Simulation summary

cubic GaAs(111)B/rhombohedral TlBiTe2(0001) stack by r2SCAN+rVV10 with HSE06 band edges => valence offset (film less substrate) 0.245 eV, conduction offset (film less substrate) 1.35 eV
PtTi2Se6 in No. 12 by r2SCAN+rVV10 => interband ε2 (0.5 eV) 9.1, interband ε2 (0.75 eV) 16, interband ε2 (1 eV) 16, interband ε2 (1.25 eV) 12, interband ε2 (1.5 eV) 9.9, interband ε2 (2 eV) 9.4
ZnIn2SnAs4 in I-4 by HSE06 => calculated least direct gap 0.37 eV
MgMn3F8 in No. 221 by r2SCAN + SOC => magnetic anisotropy energy 0.0046 meV per magnetic atom
In2Se3 in C2/m, at 300 K by r2SCAN+rVV10 => lattice thermal conductivity 0.84 W/(m K), isotopically pure lattice thermal conductivity 0.84 W/(m K), lattice thermal conductivity in 100 nm grains 0.72 W/(m K), lattice thermal diffusivity 0.55 mm²/s, isochoric heat capacity 1.54 MJ/(m³ K), heat capacity weighted anharmonic linewidth percent of frequency 6.6; vs experiment: In2Se3 (α1, hexagonal): thermal conductivity 1.05 W/(m K) (300 K, lattice part)
Cmcm ScSi(001) on P63/mmc Hf(10-10) by r2SCAN+rVV10 => work of separation 2.87 J/m², shortest distance across 2.58 Å, contact potential -0.225 eV
NiPdSi2 in No. 26 by r²SCAN => product of λ and the phonons' mean square energy in r2SCAN, with any correction for spin-orbit coupling 195 meV², logarithmic mean energy of the phonons that couple in r2SCAN, with any correction for spin-orbit coupling 19.6 meV
YPd5Sn2 in No. 71 by r²SCAN => electrons per atom (filled shells, Y 4d) 1.9, band centre from the Fermi level (filled shells, Y 4d) -3.06 eV, electrons per atom (filled shells, Pd 4d) 9.3, band centre from the Fermi level (filled shells, Pd 4d) -3.25 eV, electrons per atom (filled shells, Sn 5s) 1.4, band centre from the Fermi level (filled shells, Sn 5s) -7.69 eV
lanarkite-type Pb2MoO5 by r²SCAN => energy above hull 0.0 meV/atom, cohesive energy 4.98 eV/atom, density 7.01 g/cm³, formation energy with spin-orbit coupling -1.721 eV/atom; vs experiment: density 7.1 g/cm³ (single crystal), formation enthalpy -1274 kJ/mol (298.15 K, solution calorimetry)
GaS (11-20) surface in No. 160 by r²SCAN => surface energy 0.81 J/m2
Ti2IrPtNi2Tl2 in No. 115 by PBEsol => density of states within about 0.2 eV of the Fermi level 0.897 states/eV per atom
Ba2(CN2)F2 in No. 164 by r²SCAN => density 4.15 g/cm³, energy above competing phases 6 meV/atom, cohesive energy 5.61 eV/atom